| crystal | symmetry | case | experiment | method | remark | result |
|---|---|---|---|---|---|---|
| beta-lithium aluminide | Fd-3m, No. 227 | under uniaxial strain of +3% in the [111] direction, other dimensions fixed | unstrained LiAl (Fd-3m): resistivity = 27 μΩ cm (295 K), resistivity = 21 μΩ cm (295 K) | PBEsol | - | ρph(300 K) in the ab plane 33.09 μΩ-cm; ρc (phonon-limited, 300 K) 26.02 μΩ-cm; electron-phonon coupling constant λ 0.276; mean free path le of conduction electrons at 300 K 13.74 nm |
| Li6RhBr8 | I4/mmm, No. 139 | - | - | r2SCAN | the magnetic order is undecided | net spin moment 0.07 Bohr magnetons per atom |